compound; space group; case; lab value; method; remark; result
tetragonal PbTiO3; P4mm; -; C11 = 235 GPa (perovskite, 300 K, Brillouin scattering), C12 = 90 GPa (tetragonal), C13 = 99 GPa (single crystal, Brillouin scattering), C33 = 70 GPa (single crystal, Brillouin scattering), C44 = 65 GPa (single crystal, Brillouin scattering); PBEsol; -; "Hill shear modulus 46.76 GPa; elastic stiffness coefficient c11 249.9 GPa; elastic stiffness coefficient c12 104.2 GPa; elastic stiffness coefficient c13 75.06 GPa; elastic stiffness coefficient c33 51.55 GPa; elastic stiffness coefficient c44 56.54 GPa"
BaMg2Sb2; P-3m1; on the lattice of BaMg2Bi2; -; PET-OMAD-S (machine-learned potential); -; "Hill shear modulus 21.37 GPa; aggregate Young's modulus Y (VRH) 51.53 GPa; elastic stiffness coefficient c11 58.35 GPa; elastic stiffness coefficient c12 14.62 GPa; elastic stiffness coefficient c13 16.09 GPa; elastic stiffness coefficient c33 52.41 GPa"
Rb4I3Cl; Pm-3m; -; -; PBEsol; -; "Hill shear modulus 5.77 GPa; aggregate Young's modulus Y (VRH) 14.87 GPa; Γ-point frequency of the computational cell's topmost phonon branch 90.78 1/cm; enthalpy of mixing ΔH_mix from the Fm-3m end members RbCl and RbI 30.75 meV/atom; Hill-averaged Poisson ratio 0.289; longitudinal wave speed c_L in a polycrystal 2.381 km/s"
MgCdSeS; Cm; -; -; PET-OMAD-S (machine-learned potential); -; "Hill shear modulus 15.10 GPa; aggregate Young's modulus Y (VRH) 41.32 GPa; Γ-point frequency of the computational cell's topmost phonon branch 317.8 1/cm; enthalpy of mixing ΔH_mix from the P3m1 end members MgCdS2 and MgCdSe2 5.975 meV/atom; Hill-averaged Poisson ratio 0.368; longitudinal wave speed c_L in a polycrystal 4.223 km/s"
A15 Mo3Si; Pm-3n; -; Young's modulus = 294.2 GPa (293 K), C11 = 505 GPa (single crystal, nanoindentation), C44 = 130 GPa (single crystal, nanoindentation); PBEsol; -; "Hill shear modulus 139.3 GPa; aggregate Young's modulus Y (VRH) 356.4 GPa; elastic stiffness coefficient c11 503.8 GPa; elastic stiffness coefficient c12 151.5 GPa; elastic stiffness coefficient c44 119.0 GPa; Hill-averaged Poisson ratio 0.279"
alpha-Al; -; -; shear modulus = 25 GPa (fcc, 298 K), Young's modulus = 70.3 GPa (isotropic), C11 = 107.3 GPa (fcc, single crystal), C12 = 61.3 GPa (cubic, single crystal, 298 K), C44 = 29 GPa (fcc, single crystal), Poisson's ratio = 0.33 (>99.5% pure); PET-OMAD-S (machine-learned potential); -; "Hill shear modulus 37.25 GPa; aggregate Young's modulus Y (VRH) 96.99 GPa; elastic stiffness coefficient c11 122.0 GPa; elastic stiffness coefficient c12 61.32 GPa; elastic stiffness coefficient c44 42.71 GPa; Hill-averaged Poisson ratio 0.302"
CaZnC2O6; R-3; -; -; PET-OMAD-S (machine-learned potential); -; "Hill shear modulus 38.03 GPa; aggregate Young's modulus Y (VRH) 100.9 GPa; elastic stiffness coefficient c11 188.4 GPa; elastic stiffness coefficient c12 86.40 GPa; elastic stiffness coefficient c13 66.15 GPa; elastic stiffness coefficient c33 107.5 GPa"
Al4SbAs3; P-43m; -; -; PET-OMAD-S (machine-learned potential); -; "Hill shear modulus 34.09 GPa; aggregate Young's modulus Y (VRH) 86.46 GPa; Γ-point frequency of the computational cell's topmost phonon branch 374.9 1/cm; enthalpy of mixing ΔH_mix from the F-43m end members AlAs and AlSb 21.96 meV/atom; Hill-averaged Poisson ratio 0.268; Vickers hardness H_V from an empirical formula 5.148 GPa"
cubic V3Si; -; -; Young's modulus = 213 GPa (ultrasonic), Poisson's ratio = 0.298, longitudinal speed of sound = 7.116 km/s (ultrasonic), transverse speed of sound = 3.82 km/s (by ultrasound), Debye temperature = 330 K; PBEsol; doubtful; "Hill shear modulus 41.97 GPa; aggregate Young's modulus Y (VRH) 118.0 GPa; Hill-averaged Poisson ratio 0.406; longitudinal wave speed c_L in a polycrystal 6.659 km/s; transverse acoustic velocity v_T in polycrystalline form 2.651 km/s; θ_D^el 384.5 K"
SrMg2Sb2; C2/m; -; -; PET-OMAD-S (machine-learned potential); -; "Hill shear modulus 25.43 GPa; aggregate Young's modulus Y (VRH) 62.49 GPa; Γ-point frequency of the computational cell's topmost phonon branch 268.5 1/cm; Hill-averaged Poisson ratio 0.229; longitudinal wave speed c_L in a polycrystal 4.113 km/s; transverse acoustic velocity v_T in polycrystalline form 2.440 km/s"
NaSbF6; Fm-3m; external pressure of 2.5 GPa; -; PBEsol; -; "Hill shear modulus 12.33 GPa; aggregate Young's modulus Y (VRH) 33.54 GPa; elastic stiffness coefficient c11 101.9 GPa; elastic stiffness coefficient c12 9.05 GPa; elastic stiffness coefficient c44 2.76 GPa"
marcasite-type RuAs2; -; -; -; PET-OMAD-S (machine-learned potential); -; "Hill shear modulus 99.97 GPa; aggregate Young's modulus Y (VRH) 245.1 GPa; Hill-averaged Poisson ratio 0.226; longitudinal wave speed c_L in a polycrystal 5.812 km/s; transverse acoustic velocity v_T in polycrystalline form 3.458 km/s; θ_D^el 446.7 K"
ordered Sc0.5Al0.5N; R3m; -; -; PBEsol; -; "Hill shear modulus 56.16 GPa; aggregate Young's modulus Y (VRH) 151.4 GPa; elastic stiffness coefficient c11 276.2 GPa; elastic stiffness coefficient c12 109.7 GPa; elastic stiffness coefficient c13 98.32 GPa"
A-La2O3; -; external pressure of 4 GPa; -; PBEsol; -; "Hill shear modulus 50.32 GPa; aggregate Young's modulus Y (VRH) 134.8 GPa; elastic stiffness coefficient c11 240.3 GPa; elastic stiffness coefficient c12 148.8 GPa; elastic stiffness coefficient c13 102.8 GPa"
KF; Fm-3m; -; shear modulus = 16.41 GPa (rock salt, 300 K, Hill average of single-crystal constants, ultrasonic pulse), Young's modulus = 41 GPa, C11 = 65.6 GPa (NaCl structure, single crystal, 298 K, adiabatic, ultrasonic), C12 = 14.6 GPa (NaCl type, single crystal, 298 K), C44 = 12.5 GPa (single crystal, 300 K); LDA; -; "Hill shear modulus 21.22 GPa; aggregate Young's modulus Y (VRH) 54.90 GPa; elastic stiffness coefficient c11 97.62 GPa; elastic stiffness coefficient c12 17.63 GPa; elastic stiffness coefficient c44 13.49 GPa"
ordered Sc0.5In0.5N; P4/mmm; -; -; LDA; -; "Hill shear modulus 126.7 GPa; aggregate Young's modulus Y (VRH) 316.0 GPa; elastic stiffness coefficient c11 403.4 GPa; elastic stiffness coefficient c12 93.40 GPa; elastic stiffness coefficient c13 135.7 GPa"
SiGe; R-3m; -; -; PET-OMAD-S (machine-learned potential); -; "Hill shear modulus 44.63 GPa; aggregate Young's modulus Y (VRH) 112.0 GPa; elastic stiffness coefficient c11 143.7 GPa; elastic stiffness coefficient c12 46.82 GPa; elastic stiffness coefficient c13 38.73 GPa; elastic stiffness coefficient c33 150.3 GPa"
HgZnSSe; P3m1; -; -; PET-OMAD-S (machine-learned potential); -; "Hill shear modulus 20.63 GPa; aggregate Young's modulus Y (VRH) 55.35 GPa; elastic stiffness coefficient c11 79.63 GPa; elastic stiffness coefficient c12 43.90 GPa; elastic stiffness coefficient c13 41.60 GPa; elastic stiffness coefficient c33 117.0 GPa"
full-Heusler ZrNi2Sn; -; -; -; PBEsol; doubtful: differences from other cells or methods may come from unequal k-meshes, smearings or other settings; "Hill shear modulus 52.93 GPa; aggregate Young's modulus Y (VRH) 143.5 GPa; elastic stiffness coefficient c11 206.1 GPa; elastic stiffness coefficient c12 144.6 GPa; elastic stiffness coefficient c44 76.15 GPa"
GaAlPSb; Pmm2; -; -; r²SCAN; -; "Hill shear modulus 41.65 GPa; aggregate Young's modulus Y (VRH) 104.1 GPa; Hill-averaged Poisson ratio 0.249; Vickers hardness H_V from an empirical formula 6.289 GPa; longitudinal wave speed c_L in a polycrystal 5.437 km/s"
InAl2NAs2; I-4m2; -; -; PBE; -; "Hill shear modulus 36.13 GPa; aggregate Young's modulus Y (VRH) 94.14 GPa; elastic stiffness coefficient c11 139.6 GPa; elastic stiffness coefficient c12 61.76 GPa; elastic stiffness coefficient c13 60.02 GPa; elastic stiffness coefficient c33 91.05 GPa"
ordered Sn0.25Si0.75; P3m1; -; -; PBEsol; -; "Hill shear modulus 40.25 GPa; aggregate Young's modulus Y (VRH) 102.2 GPa; elastic stiffness coefficient c11 127.1 GPa; elastic stiffness coefficient c12 55.06 GPa; elastic stiffness coefficient c13 32.70 GPa; elastic stiffness coefficient c33 168.8 GPa"
Ge2As2O; Cmc2_1; -; -; MACE-MPA-0 (machine-learned potential); -; "Hill shear modulus 20.90 GPa; aggregate Young's modulus Y (VRH) 49.98 GPa; Γ-point frequency of the computational cell's topmost phonon branch 529.1 1/cm; Hill-averaged Poisson ratio 0.196; longitudinal wave speed c_L in a polycrystal 3.462 km/s; transverse acoustic velocity v_T in polycrystalline form 2.129 km/s"
ZrSiC2; P3m1; -; -; PET-MAD-S 1.6 (machine-learned potential); -; "Hill shear modulus 79.30 GPa; aggregate Young's modulus Y (VRH) 204.2 GPa; elastic stiffness coefficient c11 267.8 GPa; elastic stiffness coefficient c12 90.91 GPa; elastic stiffness coefficient c13 116.0 GPa; elastic stiffness coefficient c33 259.8 GPa"
Ba-I; -; -; shear modulus = 4.86 GPa, Young's modulus = 12.4 GPa (BCC, 298 K), C11 = 12.6 GPa (single crystal), C12 = 8 GPa (single crystal), C44 = 10 GPa (bcc), Poisson's ratio = 0.28 (bcc); PET-OMAD-S (machine-learned potential); -; "Hill shear modulus 5.20 GPa; aggregate Young's modulus Y (VRH) 12.42 GPa; elastic stiffness coefficient c11 12.89 GPa; elastic stiffness coefficient c12 3.67 GPa; elastic stiffness coefficient c44 5.64 GPa; Hill-averaged Poisson ratio 0.193"
rock salt RbBr; Fm-3m; -; shear modulus = 6.46 GPa (rock salt, single crystal, 300 K, Hill average of measured single-crystal constants, ultrasonic pulse), Young's modulus = 16.71 GPa (NaCl structure, polycrystal, 298 K, Voigt-Reuss-Hill average of single-crystal constants, from single-crystal elastic constants), C11 = 31.52 GPa (cubic, single crystal, 300 K), C12 = 5 GPa (cubic, single crystal, 300 K), C44 = 3.83 GPa (single crystal, 260 K); rSCAN; -; "Hill shear modulus 7.17 GPa; aggregate Young's modulus Y (VRH) 18.34 GPa; elastic stiffness coefficient c11 34.25 GPa; elastic stiffness coefficient c12 3.62 GPa; elastic stiffness coefficient c44 4.07 GPa"
SnGeSi4; I-4m2; 1 + 1 superlattice; -; GFN1-xTB (tight binding); -; "Hill shear modulus 32.36 GPa; aggregate Young's modulus Y (VRH) 85.32 GPa; Γ-point frequency of the computational cell's topmost phonon branch 454.7 1/cm; Hill-averaged Poisson ratio 0.318; Vickers hardness H_V from an empirical formula 4.886 GPa; longitudinal wave speed c_L in a polycrystal 5.861 km/s"
wurtzite ZnS; P6_3mc; -; shear modulus = 33.3 GPa (single crystal), Young's modulus = 87.3 GPa (single crystal), C11 = 124 GPa (single crystal, ultrasonic), C12 = 59 GPa (single crystal, ultrasonic), C13 = 50.9 GPa; PBEsol; -; "Hill shear modulus 33.88 GPa; aggregate Young's modulus Y (VRH) 88.96 GPa; elastic stiffness coefficient c11 126.9 GPa; elastic stiffness coefficient c12 60.68 GPa; elastic stiffness coefficient c13 46.97 GPa"
rock salt RbI; Fm-3m; external pressure of 1 GPa; "RbI (Fm-3m) at ambient pressure: shear modulus = 5 GPa, Young's modulus = 13 GPa (polycrystal, 298 K), C11 = 25.73 GPa (300 K); RbI (NaCl structure, Fm-3m) at ambient pressure: Poisson's ratio = 0.304 (polycrystal, 298 K, Voigt-Reuss-Hill average of single-crystal constants, from single-crystal elastic constants); RbI (cubic, Fm-3m) at ambient pressure: C44 = 2.78 GPa (single crystal, 300 K); RbI (rock salt, Fm-3m) at ambient pressure: C12 = 3.75 GPa (single crystal)"; PET-OMAD-S (machine-learned potential); -; "Hill shear modulus 5.61 GPa; aggregate Young's modulus Y (VRH) 15.05 GPa; elastic stiffness coefficient c11 38.94 GPa; elastic stiffness coefficient c12 4.21 GPa; elastic stiffness coefficient c44 1.99 GPa; Hill-averaged Poisson ratio 0.341"
HfZrCSi; P4/mmm; -; -; SevenNet-0 (machine-learned potential); -; "Hill shear modulus 82.76 GPa; aggregate Young's modulus Y (VRH) 211.8 GPa; elastic stiffness coefficient c11 237.8 GPa; elastic stiffness coefficient c12 137.1 GPa; elastic stiffness coefficient c13 68.43 GPa; elastic stiffness coefficient c33 431.7 GPa"
rock-salt BaTe; Fm-3m; -; -; PBEsol; -; "Hill shear modulus 17.80 GPa; aggregate Young's modulus Y (VRH) 45.08 GPa; elastic stiffness coefficient c11 78.33 GPa; elastic stiffness coefficient c12 8.99 GPa; elastic stiffness coefficient c44 11.00 GPa"
GaBP2; P3m1; -; -; LDA; -; "Hill shear modulus 81.12 GPa; aggregate Young's modulus Y (VRH) 197.8 GPa; elastic stiffness coefficient c11 220.7 GPa; elastic stiffness coefficient c12 56.27 GPa; elastic stiffness coefficient c13 47.50 GPa"